How well do first-principles methods describe rhombohedral AlF3?

Static dielectric constant. Calculations give 4.767 with r2SCAN+D3(BJ)-ATM, 4.76 with r2SCAN, 4.978 with PBE, 4.834 with PBEsol and 4.8 with r2SCAN+rVV10. In the lab it is 6.

Formation energy. Calculations give -3.879 eV/atom with r2SCAN+D3(BJ)-ATM, -3.908 eV/atom with r2SCAN+rVV10, -3.521 eV/atom with OFR2, -3.832 eV/atom with mBEEF, -3.732 eV/atom with HSE06, -3.892 eV/atom with PET-MAD-S 1.6+D3(BJ) (machine-learned potential), -3.85 eV/atom with the RPA on formation and cohesion (on r2SCAN's orbitals), -3.87 eV/atom with r2SCAN, -3.617 eV/atom with vdW-DF-C09, -3.583 eV/atom with PBEsol, -3.85 eV/atom with vdW-DF, -3.541 eV/atom with PBE, -3.882 eV/atom with PET-MAD-S 1.6 (machine-learned potential) and -3.793 eV/atom with LDA. Experiment gives -1510.4 kJ/mol, or -3.9136 eV/atom (formation enthalpy, single crystal, 298.15 K, fluorine combustion calorimetry), -1510 kJ/mol, or -3.913 eV/atom (formation enthalpy, 298 K) and -1490 kJ/mol, or -3.861 eV/atom (formation enthalpy, 298 K).

Entropy at 300 K. Calculations give 70.12 J/(K mol AlF3) with PET-OMAD-S (machine-learned potential), 68.6 J/(K mol AlF3) with PBEsol and 64.24 J/(K mol AlF3) with r2SCAN. Experiment gives 66.4 J/(mol K) (standard entropy, hexagonal, 298 K), 66.44 J/(mol K) (standard entropy, 298 K), 66.52 J/(mol K) (standard entropy, α, 298 K) and 66.48 J/(mol K) (standard entropy, single crystal, 298.15 K, heat capacity calorimetry).

Density. Calculations give 3 g/cm³ with PBE, 3.155 g/cm³ with PBEsol, 3.25 g/cm³ with r2SCAN, 3.35 g/cm³ with r2SCAN+rVV10 and 3.08 g/cm³ with HSE06. Measurements give 3.2 g/cm³, 3.1 g/cm³ (trigonal) and 3.07 g/cm³ (288 to 298 K).

Volume. Calculations give 10.74 Å³/atom with r2SCAN, 10.57 Å³/atom with r2SCAN+D3(BJ)-ATM, 11.05 Å³/atom with PBEsol, 10.21 Å³/atom with LDA, 10.76 Å³/atom with PET-OMAD-S+D3(BJ) (machine-learned potential), 11.74 Å³/atom with CHGNet 0.3.0 (machine-learned potential), 10.56 Å³/atom with OFR2, 10.92 Å³/atom with rVV10, 11.44 Å³/atom with AM05, 11.62 Å³/atom with PBE, 11.54 Å³/atom with vdW-DF, 11.19 Å³/atom with PET-OMAD-S (machine-learned potential), 11.3 Å³/atom with HSE06 and 10.39 Å³/atom with r2SCAN+rVV10. In the lab it is 10.90 Å³/atom (diffraction).

Bulk modulus. Calculations give 44.36 GPa with optB88-vdW, 39.11 GPa with PET-OMat-S+D3(BJ) (machine-learned potential), 42.69 GPa with PET-MAD-S 1.6 (machine-learned potential), 47 GPa with r2SCAN, 37.2 GPa with AFQMC on the volume (with the RPA's size correction and r2SCAN's curve), 27.96 GPa with AM05, 36.67 GPa with PBE, 37.02 GPa with PET-OMAD-S (machine-learned potential), 53 GPa with r2SCAN+rVV10 and 40.47 GPa with PBEsol. Measurements give 53.06 GPa (powder, 295 K, diamond-anvil X-ray diffraction).

Heat capacity at 300 K. Calculations give 75.88 J/(K mol AlF3) with PBEsol, 76.6 J/(K mol AlF3) with PET-OMAD-S (machine-learned potential) and 74.08 J/(K mol AlF3) with r2SCAN. Experiment gives 75.1 J/(mol K) (heat capacity, 298 K), 17.96 cal/(mol K) (heat capacity, 298 K), 74.85 J/(mol K) (heat capacity, α, 298 K) and 75.122 J/(mol K) (heat capacity, 298.15 K).

Lattice constant a. Calculations give 4.946 Å with PBEsol, 4.992 Å with HSE06, 4.874 Å with r2SCAN and 5.053 Å with PBE. In the lab it is 4.925 Å (VF3 type), 4.931 Å (diffraction), 4.925 Å (diffraction) and 4.93 Å.